Calculated properties

LiNbO3-type magnesium metatitanate, +1% (101̄0) biaxial strain
functional: DFT (PBEsol)
cell volume per atom: 10.3 A^3/atom
experiment: unstrained MgTiO3 (R-3): volume 10.25 Å³/atom (diffraction)

CaHgCd₂Se₄ (I4̄2m)
functional: r2SCAN+rVV10
cell volume per atom: 30.1 A^3/atom

nickel(II) orthosilicate (Fd3̄m)
functional: DFT (PBEsol)
cell volume per atom: 9.2 A^3/atom
experiment: volume 9.30 Å³/atom (296 K, diffraction)

Sc2AlGaN4 (C2/m), -1.2% biaxial strain in the (001) plane
functional: DFT-LDA
cell volume per atom: 9.7 A^3/atom

Ti₂NiCu (P4/mmm)
functional: r2SCAN meta-GGA
cell volume per atom: 13.9 A^3/atom

Li₂PtAl (F4̄3m)
functional: r2SCAN meta-GGA
cell volume per atom: 13.6 A^3/atom
experiment: volume 13.47 Å³/atom (diffraction)

Mg₃In₆Ga₂ (I4/mmm)
functional: r2SCAN meta-GGA
cell volume per atom: 24.3 A^3/atom

Sn₂Ge₇Si (Cm)
functional: AM05
cell volume per atom: 25.3 A^3/atom